compound	space group	case	theory	remark	result	lab value
trigonal CuAuSn2	P-3m1	-	r²SCAN	-	volumetric mass density 9.99 g cm⁻³; energy above the lowest-energy combination of other phases -15 meV/atom; density of states at the Fermi energy 0.30 per eV per atom	-
triclinic Rb5AuSn4	P-1	-	r²SCAN	-	net spin moment 0.0 μB per atom	-
tetragonal TaAl	P4/mmm	-	PBE+SOC	-	density of states N(E) averaged over approximately EF ± 0.4 eV 0.412 states/eV per atom	-
Ag2Mn3O8	R-3m	-	r²SCAN+U	-	volumetric mass density 5.69 g cm⁻³; energy above the lowest-energy combination of other phases 42 meV/atom; density of states at the Fermi energy 0.20 per eV per atom	-
orthorhombic Pr2O2Se (praseodymium oxyselenide)	Amm2	-	HSE06	4f levels left out	computed lowest direct bandgap 3.64 eV	-
trigonal ScInN2	P3m1	-	PET-OMat-S (machine-learned potential)	-	bulk modulus K 122 GPa	-
hexagonal WPo3O9	P6_3	-	r²SCAN+rVV10	without LO-TO splitting	ω_max(Γ) 800 cm-1	-
trigonal potassium fluorogermanate	-	start: r²SCAN	GW (G0W0@r²SCAN)	-	computed band gap 11.5 eV	-
rhombohedral K3Cu3P2	R-3m	-	r²SCAN+rVV10	-	volumetric mass density 3.40 g cm⁻³; energy above the lowest-energy combination of other phases -40 meV/atom; cohesive energy 3.18 eV/atom	-
monoclinic Na3ScIr2O9	C2/c	-	r²SCAN	-	E_f -1.6 eV/atom	-
tetragonal CdZnSe2	P-4m2	under 6 GPa	PBEsol	without LO-TO splitting	ω_max(Γ) 242 cm-1	-
orthorhombic CrAlO2Cl2	Pmm2	-	LDA+U	-	net spin moment 0.5 μB per atom	-
orthorhombic TiNbB4	Immm	-	r²SCAN	-	E_f -1.0 eV/atom	-
hexagonal Sc6FeTe2	P-62m	-	r²SCAN	-	E_f -0.7 eV/atom	-
tetragonal NaReO4 (sodium perrhenate)	I4_1/amd	-	r²SCAN+rVV10	-	volumetric mass density 5.07 g cm⁻³; energy above the lowest-energy combination of other phases 37 meV/atom; cohesive energy 5.38 eV/atom	NaReO4 (I41/a): density = 5.39 g/cm³ (298 K)
trigonal Sn2PtS5Se	P3m1	Rh replacing Pt, 1 out of 4	rev-vdW-DF2	doubtful: the moment doesn't fit the electron count, so bands are partly filled on this k-mesh	computed electronic gap between occupied and empty levels 0.000 eV	-
Ga4GeS4	Pa-3	-	r²SCAN+rVV10	-	lowest zone-centre optical mode frequency 65 cm-1; maximum zone-center phonon frequency with LO-TO splitting 376 cm-1; inverse effective dielectric constant (1/ε∞ − 1/ε_0) 0.0430	-
tetragonal Tl2CdSiTe4	I-42m	-	HSE06	-	computed lowest direct bandgap 1.06 eV	-
rhombohedral K3AgSe2	R-3c	-	r²SCAN+rVV10	-	lowest zone-centre optical mode frequency 50 cm-1; maximum zone-center phonon frequency with LO-TO splitting 266 cm-1	-
hexagonal Sr2PtSiC6	P-6m2	wavelength: 800, thickness: 10	PBEsol, from the optical spectrum	-	free-carrier plasma frequency ωp 4.12 eV	-
rhombohedral Hf2Ta3Re	R-3m	-	PBEsol with the coupling to phonons	-	linear specific heat coefficient 28.01 mJ/(mol K²)	-
triclinic LiCrVO4F	P-1	-	PBE+U	-	volume per atom 12 Å³ per atom	-
KLiF2	Cmce	-	r²SCAN+rVV10	-	volume per atom 14 Å³ per atom	-
cubic MgPdBe4	F-43m	-	r²SCAN+rVV10	-	maximum directional plasma frequency ωp,max 2.02 eV	-
β-zinc molybdate	-	-	r²SCAN+rVV10	without LO-TO splitting	ω_max(Γ) 883 cm-1	highest zone-centre phonon = 878 cm⁻¹ (powder, FT-Raman)
monoclinic Fe9NbO16	Pc	-	r²SCAN+U	-	computed lowest direct bandgap 1.97 eV	-
tetragonal Mn8Al9Si7	P4mm	-	r²SCAN	-	volumetric mass density 5.00 g cm⁻³; energy above the lowest-energy combination of other phases 16 meV/atom; cohesive energy 4.08 eV/atom; density of states at the Fermi energy 0.05 per eV per atom	-
trigonal Ga3AlSe4	P3m1	-	vdW-DF-cx	-	volumetric mass density 4.65 g cm⁻³	-
antifluorite Li2Se	Fm-3m	at 6 GPa	PBEsol	-	effective mass of electrons 0.34 mₑ	-
rhombohedral antimony	-	+2% (0001) biaxial strain, out-of-plane dimension fixed	vdW-DF-cx	-	E_strained − E_unstrained 9.152 meV/atom; average of the two in-plane principal stresses (tension taken as positive) 2.307 GPa	-
NaTl2GaF6	P21	-	r²SCAN	-	volume per atom 16 Å³ per atom	-
cubic CuNiAl2	Fm-3m	-	LDA	-	bulk modulus K 167 GPa	-